Simulation summary

Task: estimate the r²SCAN result for rhombohedral NdCoH₆ (R-3m).
Answer: volume 8.0 Å³ per atom

Task: estimate the r²SCAN+U result for orthorhombic YCoMnF₇ (P2₁2₁2₁).
Answer: volume 12.5 Å³ per atom

Q: What does r²SCAN give for monoclinic SrTaF₇ (P2₁/m)?
A: The volume is 13.1 Å³ per atom.

Task: estimate the r²SCAN+U result for Ca2MgPuO6 (P21/c).
Answer: volume 12.6 Å³ per atom

Q: What does PBEsol give for 4H-zinc monosulfide (+1% uniaxial strain along [0001])?
A: The volume is 19.3 Å³ per atom.
In experiments on unstrained ZnS (4-layer polytype, P63mc), the volume is 19.81 Å³/atom (diffraction).

Q: What does r²SCAN give for triclinic LiMg₆In₈RuF₄₀ (P-1)?
A: The volume is 13.2 Å³ per atom.

Task: estimate the PBEsol+D3(BJ) result for orthorhombic AgCuGa₂Se₄ (Amm2).
Answer: volume 22.8 Å³ per atom

Task: estimate the LDA result for monoclinic PtNb₂S₄Se₂ (C2/m).
Answer: volume 18.8 Å³ per atom

Task: estimate the optB88-vdW result for rhombohedral TiP₂S₆ (R3).
Answer: volume 22.2 Å³ per atom
Measurements on TiP2S6 (Fdd2) find a volume of 24.13 Å³/atom (diffraction).

Task: estimate the r²SCAN+rVV10 result for orthorhombic Y₂C₂Te (Cmcm).
Answer: volume 19.6 Å³ per atom

Task: estimate the r²SCAN result for monoclinic Y₂Fe₂Si₂C (C2/m).
Answer: volume 15.7 Å³ per atom

Q: What does PET-OMat-S (machine-learned potential) give for Mg3HgTeSe3 (R3m)?
A: The volume is 29.5 Å³ per atom.

Q: What does r²SCAN give for hexagonal WMo₆Re₂C₉ (P-6m2)?
A: The volume is 10.3 Å³ per atom.

Q: What does MACE-MPA-0 (machine-learned potential) give for orthorhombic chromium ditelluride (Pnnm) (+0.5% biaxial strain in the (001) plane) (remark: not the ground state)?
A: The volume is 25.9 Å³ per atom.

Q: What does PBEsol give for orthorhombic MgRh₄Al₃ (Cmmm) (+1.5% biaxial strain in the (001) plane)?
A: The volume is 13.7 Å³ per atom.

Q: What does r²SCAN give for HfTi4Bi (C2/m)?
A: The volume is 19.3 Å³ per atom.

Task: estimate the r²SCAN+rVV10 result for C13H16O (Cc).
Answer: volume 8.2 Å³ per atom

Task: estimate the PBEsol result for orthorhombic Li₂H₄O₂BrI (Pmm2) (-1% uniaxial strain along [001]).
Answer: volume 13.6 Å³ per atom

Task: estimate the r²SCAN result for rhombohedral SrCa₂Pd₆PtB₂ (R-3m).
Answer: volume 16.8 Å³ per atom

Task: estimate the r²SCAN result for orthorhombic Ac₂IF₅ (Immm).
Answer: volume 21.1 Å³ per atom

Task: estimate the r²SCAN result for monoclinic CaBi₂O₄ (Cm).
Answer: volume 17.2 Å³ per atom

Q: What does LDA give for Si2GeSn (Pmm2) (+4.5% biaxial strain in the (001) plane)?
A: The volume is 24.8 Å³ per atom.

Q: What does PBEsol give for orthorhombic Ag₂HgSiS₂Se₂ (Fmm2)?
A: The volume is 23.4 Å³ per atom.

Task: estimate the r²SCAN result for Ni3Ti-type ZrPd₃.
Answer: volume 16.0 Å³ per atom
Measurements on it find a volume of 15.74 Å³/atom (diffraction).

Q: What does r²SCAN give for cubic FeRh₁₂B₆ (Im-3)?
A: The volume is 11.4 Å³ per atom.

Q: What does r²SCAN+rVV10 give for tetragonal Sr₂Pd₃AgBi₄ (P-4m2)?
A: The volume is 25.7 Å³ per atom.

Q: What does vdW-DF give for orthorhombic AgIn₂Sn₂ (Fmm2)?
A: The volume is 28.1 Å³ per atom.

Task: estimate the r²SCAN result for cubic rhodium(III) fluoride (Fd-3m).
Answer: volume 16.9 Å³ per atom
In experiments on RhF3 (R-3c), the volume is 11.64 Å³/atom (diffraction).

Q: What does HSE06 give for tetragonal BaCuPS₄ (I-4) (+3% biaxial strain in the (001) plane)?
A: The volume is 26.8 Å³ per atom.

Q: What does PBEsol give for trigonal ScInW₂O₈ (P-3m1) (at 6 GPa)?
A: The volume is 15.8 Å³ per atom.

Task: estimate the r²SCAN+rVV10 result for Ba2CaBeO4 (P21/c).
Answer: volume 15.6 Å³ per atom

Q: What does r²SCAN give for La6Zn5Ge (Cmmm)?
A: The volume is 26.5 Å³ per atom.